hexagonal MgKAs (space group P6_3/mmc, no. 194) by r2SCAN+rVV10 -> calculated band gap 1.31 eV
tetragonal In2Ba3O6 (space group I4/mmm, no. 139) by HSE -> calculated band gap 2.14 eV; vs experimental value: band gap = 2.8 eV (tetragonal, powder)
orthorhombic TaCsSe3 (space group Cmc2_1, no. 36) by HSE -> calculated band gap 0.46 eV
tetragonal Al2Zn2Pa (space group I4/mmm, no. 139) by r²SCAN -> calculated band gap 0.00 eV
K2CuP (space group Cmcm) by r2SCAN+rVV10 -> calculated band gap 1.29 eV
tetragonal BiNi2Y4Ca (space group I4/mcm, no. 140) by r²SCAN -> calculated band gap 0.00 eV
monoclinic V5K4O14 (space group C2, no. 5) by r2SCAN+rVV10 -> calculated band gap 1.08 eV
NaIn(SeO3)2 (space group Pnma) by HSE -> calculated band gap 4.97 eV
beta-Li3Sb, uniaxial [110] strain of +1.6% by PBE0@PBE -> calculated band gap 1.72 eV; vs experimental value: unstrained Li3Sb (β, Fm-3m): band gap = 1.25 eV
trigonal Mg3Sb2, -3% equibiaxial strain in (0001) by LAK -> calculated band gap 0.68 eV; vs experimental value: unstrained Mg3Sb2 (α, P-3m1): band gap = 0.82 eV (298 K)
monoclinic TaOI2 (space group C2/m, no. 12) by HSE -> calculated band gap 1.70 eV
InGa2AlAs4 (space group P-4m2) by PBE+D3 -> calculated band gap 0.34 eV